Calculated properties

CaZrSe2 [P6_3/mmc] by r2SCAN meta-GGA → formation energy -1.76 eV per atom
ZrSe [P6_3/mmc] by r2SCAN meta-GGA → density 7.07 g/cm³, energy above competing phases 104 meV/atom, cohesive energy 5.56 eV/atom, states at Fermi level 0.36 per eV per atom
NbMoS4 [P-6m2] by r2SCAN meta-GGA → least plasma energy over polarisations 0.99 eV, share of sunlight that a flat surface absorbs 67 %, plasmonic quality −ε1/ε2 at 633 nm 0.00, reflectance at 633 nm 32 %, transmittance of daylight through a film 10 nm thick 48 %
Ca2YTaO6 [R3] by r2SCAN meta-GGA → net magnetic moment 0.00 μB per atom
Cs2KAs [P6_3/mmc] by r2SCAN+rVV10, from the elastic constants → longitudinal sound speed of a polycrystal 2.50 km/s, shear sound speed of a polycrystal 1.38 km/s, Debye temperature from the elastic constants 131 K
MgNiO2 [P4/mmm] by r2SCAN+U → shear modulus 124 GPa, Young's modulus 305 GPa
CsInMo2O8 [P-3] by r2SCAN meta-GGA → formation energy -2.15 eV per atom
K2Au3Tl [Pmma] by DFT-LDA → volume 26.1 Å³ per atom
potassium tetraperoxoniobate (K3Nb(O2)4) [I-42m] by r2SCAN meta-GGA → computed least direct gap 3.43 eV
Cs2Mn3Te4 [Ibam], compare: mixture by PBEsol against the same mixture → energy in PBEsol above the mixture of its competing phases -73 meV per atom
CuNF [P-3m1] by r2SCAN+D4 → computed least direct gap 2.03 eV
NaAlSiO4 [P2_1/c] by r2SCAN+rVV10 → computed least direct gap 4.79 eV
cubic sodium selenoantimonate [I-43m] by HSEsol → computed least direct gap 1.99 eV, density 4.12 g/cm³, energy above competing phases -7 meV/atom
PO2 [Pnma] by HSE06 hybrid DFT → static dielectric constant 6.0
cobalt phosphosulfide (CoPS) [Pca2_1] by r2SCAN+rVV10 → density 5.18 g/cm³, energy above competing phases -104 meV/atom, cohesive energy 4.52 eV/atom [lab value: CoPS (pyrite-type derivative, tetragonal): density = 5.08 g/cm³ (298 K, X-ray density)]
NaNi3O6Br [P3] by r2SCAN+rVV10 → density 4.17 g/cm³, cohesive energy 4.18 eV/atom
Sc2TiBe3Si3 [P-62m] by r2SCAN meta-GGA → density 3.24 g/cm³, cohesive energy 4.82 eV/atom, states at Fermi level 0.36 per eV per atom
NaLi2FeF6 [R3] by r2SCAN+U → density 3.16 g/cm³
RuC2 [Pmmn] by r2SCAN meta-GGA → density of states within about 0.4 eV of the Fermi level 0.481 states/eV per atom, Drude plasma energy (mean over directions) 4.704 eV, resistivity times mean free path, ρλ (mean over directions) 10.58 10⁻¹⁶ Ω m²
aluminum nitride (AlN), neutral Al vacancy (V(Al)) in a sheet, periodic cell with 32 atoms by HSE03 (remark: doubtful) → computed widest gap near the Fermi level 1.611 eV
Fe4NiP [P3m1], transition: Curie by r2SCAN linear response, Monte Carlo → Curie temperature by linear response 1244 K
ordered Mg0.5Cd0.5S [R3m] by DFT (PBEsol) → bulk modulus 60 GPa
ZrVGe [I4/mmm] by r2SCAN meta-GGA → net magnetic moment 0.00 μB per atom
Sn5I12 [P312] by HSE06 hybrid DFT → computed band gap 0.81 eV
Fe3PtB2 [Fmm2] by DFT (PBEsol) → density of states within about 0.2 eV of the Fermi level 0.603 states/eV per atom, spin polarisation near the Fermi level -18.97 %, largest spin moment on one atom 2.102 μB
full-Heusler YPd2Bi, compare: mixture by DFT-LDA → volume in LDA 19.36 Å³ per atom, formation energy in LDA -0.767 eV per atom
double perovskite LiSr2ReO6 [Fm-3m] by r2SCAN with independent particles and HSE06's gap, at long wavelengths → long-wave birefringence by independent particles 0.000, long-wave refractive index by independent particles 2.23
chalcopyrite magnesium silicon phosphide [I-42d] by HSE06 hybrid DFT → computed least direct gap 2.00 eV, density 2.28 g/cm³, energy above competing phases -68 meV/atom [lab value: band gap = 2.34 eV (chalcopyrite, UV-vis-NIR transmittance), density = 2.296 g/cm³ (chalcopyrite, X-ray)]
CaMg2SbAs [P3m1], superlattice with 1/1 periodicity by PET-OMAD-S (machine-learned potential) → formation energy -0.82 eV per atom
CsNb2HO5 [P2] by HSE06 hybrid DFT → computed least direct gap 2.86 eV
Rb3Hg2F7 [I4/mmm] by r2SCAN meta-GGA → density 5.56 g/cm³, energy above competing phases 4 meV/atom, cohesive energy 3.07 eV/atom
LiBaLuF6 [P312] by r2SCAN meta-GGA → density 4.89 g/cm³, energy above competing phases 97 meV/atom, cohesive energy 5.45 eV/atom